Simulation summary

At the DFT (r2SCAN) level, VMn₅Ga₄ [P4/mmm, #123] shows an E_above_hull of 63 meV per atom, a cohesive energy Ec of 3.42 eV per atom, a DOS at the Fermi level of 0.45 per eV per atom, a Sommerfeld constant without mass enhancement of 10.6 mJ/(mol K²) and a calculated density of 7.03 g/cm^3.
According to DFT (r2SCAN), CoRh3 [Imm2] has an E_above_hull of 28 meV per atom, a cohesive energy Ec of 5.25 eV per atom, a DOS at the Fermi level of 1.03 per eV per atom, a Sommerfeld constant without mass enhancement of 9.68 mJ/(mol K²) and a calculated density of 11.53 g/cm^3.
At the DFT (r2SCAN) level, Sm₂MgGe₂ [P4/mbm, #127] shows a Cv (T = 50 K) of 42.0 J/(mol K), a Cv (T = 100 K) of 87.5 J/(mol K), a Cv (T = 200 K) of 113.0 J/(mol K), a Cv (T = 298 K) of 119.5 J/(mol K), a Cv (T = 600 K) of 123.5 J/(mol K) and a Cv (T = 1000 K) of 124.0 J/(mol K).
According to DFT (r2SCAN), Au₅Al [C2/m, #12] has an E_above_hull of 35 meV per atom, a cohesive energy Ec of 3.59 eV per atom, a DOS at the Fermi level of 0.27 per eV per atom, a Sommerfeld constant without mass enhancement of 3.84 mJ/(mol K²), a calculated density of 16.37 g/cm^3 and a ΔEf with SOC of -0.147 eV per atom.
At the DFT (r2SCAN) level, Cr₃Rh₃Ir₂ [Immm, #71] shows an E_above_hull of 46 meV per atom, a cohesive energy Ec of 5.28 eV per atom, a DOS at the Fermi level of 0.81 per eV per atom, a Sommerfeld constant without mass enhancement of 15.20 mJ/(mol K²), a calculated density of 12.86 g/cm^3 and a ΔEf with SOC of -0.160 eV per atom.
According to DFT (r2SCAN), Sr₂PdF₆ [Cmce, #64] has a vibrational entropy at 50 K of 20.7 J/(mol K), a vibrational entropy at 100 K of 72.9 J/(mol K), a vibrational entropy at 200 K of 171.9 J/(mol K), a vibrational entropy at 298 K of 246.6 J/(mol K), a vibrational entropy at 600 K of 392.4 J/(mol K) and a vibrational entropy at 1000 K of 504.9 J/(mol K).
According to PBEsol+DMFT, LaNbAl₄ [F4̄3m, #216] (fixed ScNbAl₄ cell) has a coefficient of the T-linear term in the electronic heat capacity of 4.266 mJ/(mol K²).
According to PBEsol+DMFT, LiRuO3 [R-3c] has a coefficient of the T-linear term in the electronic heat capacity of 10.850 mJ/(mol K²).
According to PBEsol+DMFT, TiVInC [P6̄m2, #187] has a coefficient of the T-linear term in the electronic heat capacity of 8.068 mJ/(mol K²).
According to DFT (r2SCAN), RbBiO₂ [C2/c, #15] has a Cv (T = 50 K) of 34.4 J/(mol K), a Cv (T = 100 K) of 56.0 J/(mol K), a Cv (T = 200 K) of 78.0 J/(mol K), a Cv (T = 298 K) of 87.6 J/(mol K), a Cv (T = 600 K) of 96.4 J/(mol K) and a Cv (T = 1000 K) of 98.4 J/(mol K).
According to PBEsol+DMFT, RhSn [P6₃/mmc, #194] has a coefficient of the T-linear term in the electronic heat capacity of 1.806 mJ/(mol K²).
According to r2SCAN with the coupling to phonons, LaRuSi₃ [I4mm, #107] has a r2SCAN electronic specific heat coefficient γ, including any spin-orbit correction of 6.74 mJ/(mol K²). Measurements on it find a Sommerfeld coefficient of 6.5 mJ/(mol K²) (at a low temperature, by relaxation calorimetry, on a polycrystal).
According to DFT-PBEsol, A15 Mo₃Al has a lowest zone-center optical phonon frequency (negative if imaginary) of 161.8 cm^-1, an average linear CTE at 300 K of 5.847 10⁻⁶/K, an overall Grueneisen parameter (T = 300 K) of 1.676, a Cp at 300 K of 91.20 J/(mol K) and a 298.15 K entropy of 100.48 J/(mol K). Experiment gives it a linear thermal expansion coefficient of 7.7 10⁻⁶/K.
According to DFT (r2SCAN), Zr₅InGa₂ [I4/mcm, #140] has an E_above_hull of 26 meV per atom, a cohesive energy Ec of 5.06 eV per atom, a DOS at the Fermi level of 0.66 per eV per atom, a Sommerfeld constant without mass enhancement of 12.40 mJ/(mol K²) and a calculated density of 6.92 g/cm^3.
According to PBEsol+DMFT, NaCu4P3 [R-3m] has a coefficient of the T-linear term in the electronic heat capacity of 7.880 mJ/(mol K²).
According to DFT (r2SCAN), Sr₂AgIn₃Al₄ [P4̄m2, #115] has an E_above_hull of 61 meV per atom, a cohesive energy Ec of 3.11 eV per atom, a DOS at the Fermi level of 0.24 per eV per atom, a Sommerfeld constant without mass enhancement of 5.7 mJ/(mol K²) and a calculated density of 5.04 g/cm^3.
According to r2SCAN, harmonic, TaO [Pm-3m] has an upper bound over lower bound of the lowest forbidden phonon frequency range (DFT-r2SCAN, 1 if there is none) of 1.26, a ZPVE (r²SCAN) of 57.2 meV per atom and a S_vib(298 K, r2SCAN) of 46.4 J/(mol K).
At the DFT (r2SCAN) level, CaLaInGa [F4̄3m, #216] shows an E_above_hull of 99 meV per atom, a cohesive energy Ec of 3.38 eV per atom, a DOS at the Fermi level of 0.63 per eV per atom, a Sommerfeld constant without mass enhancement of 5.96 mJ/(mol K²) and a calculated density of 5.42 g/cm^3.
According to PBEsol+DMFT, VO2 [P63/mmc] has a coefficient of the T-linear term in the electronic heat capacity of 19.143 mJ/(mol K²).
According to PBEsol+DMFT, V₂CP MAX phase [P6₃/mmc, #194] has a coefficient of the T-linear term in the electronic heat capacity of 5.212 mJ/(mol K²).
According to DFT (r2SCAN), Ca2RhAgC [P4/mmm] has an E_above_hull of 87 meV per atom, a cohesive energy Ec of 4.28 eV per atom, a DOS at the Fermi level of 0.33 per eV per atom, a Sommerfeld constant without mass enhancement of 3.95 mJ/(mol K²) and a calculated density of 4.99 g/cm^3.
At the r2SCAN+rVV10 level, HgAsP [R3m, #160] shows a Cv (T = 50 K) of 36.3 J/(mol K), a Cv (T = 100 K) of 49.8 J/(mol K), a Cv (T = 200 K) of 64.2 J/(mol K), a Cv (T = 298 K) of 69.3 J/(mol K), a Cv (T = 600 K) of 73.2 J/(mol K) and a Cv (T = 1000 K) of 74.4 J/(mol K).
According to DFT (r2SCAN), ordered Ba₀.₀₅Sr₀.₉₅ [P4/mmm, #123] has an E_above_hull of 7 meV per atom, a cohesive energy Ec of 1.80 eV per atom, a DOS at the Fermi level of 0.73 per eV per atom, a Sommerfeld constant without mass enhancement of 1.73 mJ/(mol K²) and a calculated density of 2.59 g/cm^3.
At the DFT (r2SCAN) level, YCu₄Ag [F4̄3m, #216] shows an E_above_hull of 0.0 meV per atom, a cohesive energy Ec of 3.98 eV per atom, a DOS at the Fermi level of 0.59 per eV per atom, a Sommerfeld constant without mass enhancement of 8.34 mJ/(mol K²) and a calculated density of 8.41 g/cm^3.